First-principles data

When cesium silver bismuth chloride double perovskite (space group Fm-3m) (-2.4% biaxial strain in the (001) plane) is calculated with DFT (PBEsol) (remark: without LO-TO splitting), the highest Γ-point phonon frequency is 294 cm^-1. When unstrained Cs2AgBiCl6 (Fm-3m) is measured, the highest zone-centre phonon is 282 cm⁻¹ (powder, Raman).

We ran HSE03 on FeCu2Al4 (space group I4/mmm) (remark: without LO-TO splitting) and found that its highest Γ-point phonon frequency is 382 cm^-1.

When Al2GaZr (space group I4/mmm) is calculated with r2SCAN meta-GGA (remark: without LO-TO splitting), the highest Γ-point phonon frequency is 305 cm^-1.

When SnAgBaSb (space group Cmcm) (on the lattice of BaCuSnSb) is calculated with MACE-MPA-0 (machine-learned potential) (remark: without LO-TO splitting), the highest Γ-point phonon frequency is 186 cm^-1.

We ran DFT (PBEsol) on hexagonal diamond silicon (space group P6_3/mmc) (-1.5% biaxial strain in the (0001) plane) (remark: without LO-TO splitting) and found that its highest Γ-point phonon frequency is 517 cm^-1. In the lab, unstrained Si (4-layer polytype, P63/mmc) shows a highest zone-centre phonon of 516 cm⁻¹ (powder, Raman at room temperature).

We ran DFT (PBEsol) on Co3PtRu2Ta2 (space group C2/m) (remark: without LO-TO splitting) and found that its highest Γ-point phonon frequency is 278 cm^-1.

When Al4Mn (space group I4/m) is calculated with r2SCAN meta-GGA (remark: doubtful; without LO-TO splitting), the highest Γ-point phonon frequency is 366 cm^-1.

We ran PET-OMat-S (machine-learned potential) on Ca2Pd (space group I4/mcm) (remark: without LO-TO splitting) and found that its highest Γ-point phonon frequency is 192 cm^-1.

When Nb4Li3O12 (space group P1) is calculated with r2SCAN meta-GGA (remark: without LO-TO splitting), the highest Γ-point phonon frequency is 909 cm^-1.

When CrTa5 (space group C2/m) (+1% uniaxial strain along [001]) is calculated with DFT (PBEsol) (remark: without LO-TO splitting), the highest Γ-point phonon frequency is 227 cm^-1.

When TiPtHg (space group P4/nmm) (on the lattice of TiPtAu) is calculated with r2SCAN meta-GGA (remark: without LO-TO splitting), the highest Γ-point phonon frequency is 298 cm^-1.

When CuTi3 (space group Immm) is calculated with HSE06 hybrid DFT (remark: doubtful: it relaxed to a cell whose proportions differ from the given one's by over 8%; without LO-TO splitting), the highest Γ-point phonon frequency is 299 cm^-1.

We ran r2SCAN meta-GGA on Cu4Cd3Rh (space group I4/mmm) (remark: without LO-TO splitting) and found that its highest Γ-point phonon frequency is 197 cm^-1.

We ran r2SCAN meta-GGA on HgNaSbO4 (space group I-4) (remark: without LO-TO splitting) and found that its highest Γ-point phonon frequency is 719 cm^-1.

We ran DFT (PBEsol) on Na2InYIBr5 (space group P1) (remark: without LO-TO splitting) and found that its highest Γ-point phonon frequency is 184 cm^-1.

When Mo2W2S7Se (space group P3m1) (+1.5% biaxial strain in the (0001) plane) is calculated with HSE06+D3(BJ) (remark: without LO-TO splitting), the highest Γ-point phonon frequency is 495 cm^-1.

When GaZnCoCu (space group F-43m) is calculated with DFT (PBEsol) (remark: without LO-TO splitting), the highest Γ-point phonon frequency is 225 cm^-1.

When red lead (Pb3O4) (space group P4_2/mbc) is calculated with r2SCAN meta-GGA (remark: without LO-TO splitting), the highest Γ-point phonon frequency is 561 cm^-1. Measurements on it find a highest zone-centre phonon of 548 cm⁻¹ (minium, powder, 295 K, micro-Raman).

When RuTi2Si2 (space group Immm) (+1.6% biaxial strain in the (001) plane) is calculated with DFT (PBEsol) (remark: without LO-TO splitting), the highest Γ-point phonon frequency is 474 cm^-1.

We ran r²SCAN+D3(BJ)-ATM on MgY2ZrN4 (space group I-42m) (on the lattice of MgIn2ZrN4) (remark: without LO-TO splitting) and found that its highest Γ-point phonon frequency is 729 cm^-1.

We ran HSE06 hybrid DFT on orthorhombic neodymium gallate (remark: without LO-TO splitting) and found that its highest Γ-point phonon frequency is 697 cm^-1.

When Lu4Te3S4 (space group C2/m) is calculated with PET-OMat-S (machine-learned potential) (remark: without LO-TO splitting), the highest Γ-point phonon frequency is 316 cm^-1.

We ran r2SCAN meta-GGA on Al2In2As3Sb (space group R3m) (+3% uniaxial strain along [1-100]) (remark: without LO-TO splitting) and found that its highest Γ-point phonon frequency is 357 cm^-1.

When Ga3AsBi2 (space group Cmc2_1) is calculated with r2SCAN meta-GGA (remark: without LO-TO splitting), the highest Γ-point phonon frequency is 243 cm^-1.

We ran r2SCAN meta-GGA on SrBa2Cl6 (space group P-62m) (+1.5% shear strain between [1-100] and [0001]) (remark: without LO-TO splitting) and found that its highest Γ-point phonon frequency is 229 cm^-1.

When C16H12N8O2 (space group P-1) is calculated with PET-OMat-S+D3(BJ) (machine-learned potential) (remark: without LO-TO splitting), the highest Γ-point phonon frequency is 3162 cm^-1.

We ran PET-MAD-S 1.6 (machine-learned potential) on Pt4Si3Ge (space group Pm) (-2% uniaxial strain along [001]) (remark: without LO-TO splitting) and found that its highest Γ-point phonon frequency is 382 cm^-1.

We ran DFT (PBEsol) on BiZrY (space group I4/mmm) (remark: without LO-TO splitting) and found that its highest Γ-point phonon frequency is 205 cm^-1.

When PdCoMgO4 (space group Imma) is calculated with r²SCAN+U (remark: without LO-TO splitting), the highest Γ-point phonon frequency is 627 cm^-1.

We ran HSE06 hybrid DFT on Al3InLa (space group I4mm) (remark: without LO-TO splitting) and found that its highest Γ-point phonon frequency is 334 cm^-1.

We ran MACE-MPA-0 (machine-learned potential) on GaCoFe (space group P6_3/mmc) (remark: without LO-TO splitting) and found that its highest Γ-point phonon frequency is 256 cm^-1.

When wurtzite magnesium telluride (space group P6_3mc) is calculated with DFT-LDA (remark: without LO-TO splitting), the highest Γ-point phonon frequency is 268 cm^-1.